Q: What does r2SCAN+U give for BaVAs2O8 (space group P21/c, No. 14) (remark: without LO-TO splitting)?
A: The ω_max(Γ) is 1048 1/cm.

Q: What does GGA-PBEsol give for ScTiV2P2 (space group I4mm, No. 107) (with the lattice vectors of ScZrV2P2) (remark: without LO-TO splitting)?
A: The ω_max(Γ) is 363 1/cm.

Q: What does GGA-PBEsol give for In3AsS2 (space group Immm, No. 71) (remark: without LO-TO splitting)?
A: The ω_max(Γ) is 214 1/cm.

Q: What does HSE06 give for In2AlP2As (space group Cm) (at 2 GPa) (remark: without LO-TO splitting)?
A: The ω_max(Γ) is 424 1/cm.

Task: estimate the r2SCAN+U+rVV10 result for nickel dioxide (NiO2) (space group P63mc, No. 186) (remark: without LO-TO splitting).
Answer: ω_max(Γ) 703 1/cm

Task: estimate the PET-OMat-S (machine-learned potential) result for MgY2Pd3 (space group P4/mmm) (remark: without LO-TO splitting).
Answer: ω_max(Γ) 254 1/cm

Q: What does PET-OMat-S (machine-learned potential) give for UIrSn2 (space group Immm, No. 71) (remark: without LO-TO splitting)?
A: The ω_max(Γ) is 226 1/cm.

Q: What does r²SCAN give for NaRbBi2S4 (space group C2, No. 5) (remark: without LO-TO splitting)?
A: The ω_max(Γ) is 284 1/cm.

Q: What does GGA-PBEsol give for delafossite copper indium oxide (space group R-3m, No. 166) (-0.75% uniaxial deformation along [11-20]) (remark: without LO-TO splitting)?
A: The ω_max(Γ) is 657 1/cm.
When unstrained CuInO2 (3-layer polytype, R-3m) is measured, the highest zone-centre phonon is 678 cm⁻¹ (powder, Raman).

Q: What does r²SCAN give for Rb3KCd2Pb2 (space group Pm, No. 6) (remark: without LO-TO splitting)?
A: The ω_max(Γ) is 162 1/cm.

Task: estimate the r2SCAN+D3(BJ)-ATM result for Ca2PtO4 (space group Cmmm, No. 65) (remark: without LO-TO splitting).
Answer: ω_max(Γ) 545 1/cm

Q: What does WC give for BaTeCl6 (space group C2, No. 5) (remark: doubtful; without LO-TO splitting)?
A: The ω_max(Γ) is 303 1/cm.